DFT results

compound, symmetry, system, method, remark, result, measured
ZnGeAsP(110) slab, I2₁2₁2₁, "outermost layer ZnGeAs₂, subsurface ZnGeP₂, from the bulk band edges", r2SCAN meta-GGA, -, surface ionization energy 5.2 eV, -
C14H16N2O8Zn, P-1, "(110) surface, ending in 2 H (out of 3 H) over H, from the bulk band edges", HSE06 hybrid DFT, -, surface ionization energy 6.5 eV, -
PbAt₂, -, "ultrathin sheet, 2L, θ = 180°, At atop At", PBEsol+SOC, -, ionization energy 5.1 eV, -
Ga2SiSe, Pna21, (110) surface, r2SCAN meta-GGA, -, surface ionization energy 4.8 eV, -
Cs2MgI4, I4/mmm, "(100) surface, 5.8 Å film", r2SCAN meta-GGA, -, surface ionization energy 5.5 eV, -
ZnSnP₂(001) slab, P4̄m2, "outermost layer half a layer of Zn, subsurface P, from the bulk band edges", HSE06 hybrid DFT, -, surface ionization energy 5.0 eV, ZnSnP2 (I-42d): surface ionisation energy 5.2 eV
double perovskite La₂ZnTiO₆(010) slab, -, film 5.6 angstroms in thickness, BEEF-vdW, -, surface ionization energy 5.5 eV, -
AgOF(001) slab, P1̄, "outermost layer half a layer of O, subsurface half a layer of O and Ag, from the bulk band edges", HSE06 hybrid DFT, -, surface ionization energy 6.0 eV, -
chalcopyrite CuBSe₂(110) slab, -, film 5.6 angstroms in thickness, r2SCAN+D3(BJ)-ATM, -, surface ionization energy 5.5 eV, -
CaFe2O4-type CaCo₂O₄(100) slab, -, spin-unpolarized, r2SCAN+U, -, surface ionization energy 2.3 eV, -
MgCdSe₂(112̄0) slab, R3m, "outermost layer MgCdSe₂, subsurface MgCdSe₂, from the bulk band edges", r2SCAN+rVV10, -, surface ionization energy 6.1 eV, -
BeZnSe₂(100) slab, Pmn2₁, film 9.5 angstroms in thickness, HSEsol, -, surface ionization energy 6.5 eV, -
MgCdSn₂P₄(110) slab, I4̄, "outermost layer CdSnP₂, subsurface MgSnP₂, from the bulk band edges", HSE06 hybrid DFT, -, surface ionization energy 5.8 eV, -
CaVO₂(011̄5) slab, R3̄m, "outermost layer half a layer of O, subsurface half a layer of V, half a layer of O and Ca, from the bulk band edges", HSE06 hybrid DFT, -, surface ionization energy 4.1 eV, -
CdI2-type CoBr₂(101̄0) slab, -, "outermost layer Br, subsurface Co, from the bulk band edges", r2SCAN+U+rVV10, -, surface ionization energy 7.4 eV, -
MoSn₄S₁₀, C2/m, "ultrathin sheet, 2 ML", HSE06 hybrid DFT, -, surface ionization energy 6.6 eV, -
Cu₂Ga₂TeS₃(111̄) slab, C2, "outermost layer Cu, subsurface 2 S, from the bulk band edges", HSE06 hybrid DFT, -, surface ionization energy 5.8 eV, -
Ge₃(PO₄)F₃(112̄0) slab, R3, "outermost layer GeF, subsurface O, from the bulk band edges", HSE06 hybrid DFT, -, surface ionization energy 8.0 eV, -
UO3, P212121, (110) surface, r2SCAN meta-GGA, -, surface ionization energy 7.1 eV, -
RuIn₃(100) slab, P4₂/mnm, "outermost layer half a layer of In, subsurface RuIn₂, from the bulk band edges", r2SCAN meta-GGA, -, surface ionization energy 4.2 eV, -
Pb₂CdUO₈(211) slab, Pmmm, -, r2SCAN meta-GGA, -, surface ionization energy 5.3 eV, -
ScTlGeCl₆, -, "film, in (112̄0) orientation,, ~10 Å thick, indexed on the ordered crystal's axes, outermost Cl replaced by I", DFT (PBEsol), -, ionization energy 6.5 eV, -
Cu2HfS3, P21/m, "(010) surface, 9.1 Å film", DFT (PBEsol), -, surface ionization energy 5.1 eV, -
GeBiSbTe4, -, "sheet, +2.4% biaxial strain in its plane", HSEsol, doubtful, ionization energy 5.7 eV, -